{"formula": "RbFeSe2", "sg": "C2/c", "xc": "r2SCAN", "antiferromagnetic ordering temperature [K]": 270, "T_MFA [K]": 1740, "Curie–Weiss temperature [K]": -1980, "spin-wave bandwidth [meV]": 209, "fastest spin-wave speed [km s⁻¹]": 90, "min. magnon speed [km s⁻¹]": 7.0, "experiment": "Néel temperature = 248 K (by Mössbauer spectroscopy, on needle-shaped crystals)"}
{"formula": "trigonal Sr4Ru2O9", "sg": "P321, no. 150", "xc": "r2SCAN+DMFT at 600 K", "minimum of the magnetic-ion character at the VBM and at the CBM (DMFT, 0 if gapless or if the gap is set by a wide band) [%]": 49}
{"formula": "orthorhombic Sr3Tl2Pb", "sg": "Cmmm, no. 65", "xc": "r2SCAN", "L* (CIELAB colour)": 81, "a* coordinate in CIELAB color space": 12, "yellowness (b*)": 6, "CIELAB chroma C*": 13}
{"formula": "tetragonal La4Ga2C", "sg": "I4/mmm, no. 139", "xc": "r2SCAN", "real part of the dielectric function at 633 nm": 1.1, "Im(ε) at 633 nm": 23}
{"formula": "seifertite (SiO2)", "sg": "Pbcn, no. 60", "xc": "r2SCAN", "calculated minimum direct band gap [eV]": 6.751, "experiment": "SiO2 (P42/mnm): optical gap = 8.75 eV (single crystal, 290 K, optical absorption threshold)"}
{"formula": "monoclinic Sn2NbCl8", "sg": "C2/m, no. 12", "xc": "r2SCAN+rVV10", "minimum Nb–Cl interatomic distance [angstrom]": 2.35, "minimum Sn–Cl interatomic distance [angstrom]": 2.64}
{"formula": "In3SbS6", "sg": "P21/m", "case": "electrons", "xc": "r2SCAN with spin–orbit coupling", "Seebeck coefficient S at T = 900 K and doping concentration 1e+18 cm⁻³ [μV K⁻¹]": -703, "Seebeck coefficient S at T = 900 K and doping concentration 1e+19 cm⁻³ [μV K⁻¹]": -504, "Seebeck coefficient S at T = 900 K and doping concentration 1e+20 cm⁻³ [μV K⁻¹]": -308, "Seebeck coefficient S at T = 900 K and doping concentration 1e+21 cm⁻³ [μV K⁻¹]": -130}
{"formula": "LiClO4", "sg": "Pnma", "xc": "r2SCAN shifted to the HSE06 gap", "threshold energy for direct absorption of 1 per micrometer [eV]": 8.91, "calculated absorption onset relative to the band gap [eV]": 0.56, "threshold energy for direct absorption of 10 per micrometer [eV]": 9.36, "α_direct at λ = 589 nm [per μm]": 0.00, "photovoltaic efficiency limit of a 0.5 μm film from direct optical transitions [%]": 0.0}
{"formula": "orthorhombic MgYNO", "sg": "Pmc21, no. 26", "xc": "vdW-DF3-opt2", "remark": "doubtful", "direction-averaged hole mass m_h (harmonic mean) [mₑ]": 0.526}
{"formula": "Cu2Al2TeS3", "sg": "C2", "case": "self-trapped hole", "xc": "r2SCAN", "remark": "no self-trapped carrier was found", "E_ST [eV]": 0.00}
{"formula": "orthorhombic Pr2Pt3Si5", "sg": "Ibam, no. 72", "xc": "r2SCAN", "unscreened Drude plasma energy [eV]": 3.12, "smallest principal Drude plasma energy ħω_p [eV]": 2.35, "lowest plasmon energy [eV]": 17.15, "absorptance averaged over the solar spectrum in the opaque limit [%]": 47, "light transmittance τ_v of a 10 nm layer [%]": 27, "hyperbolic bandwidth [eV]": 0.00}
{"formula": "Ge3Te2S", "sg": "P-3m1", "xc": "r2SCAN+rVV10", "bulk modulus K [GPa]": 59}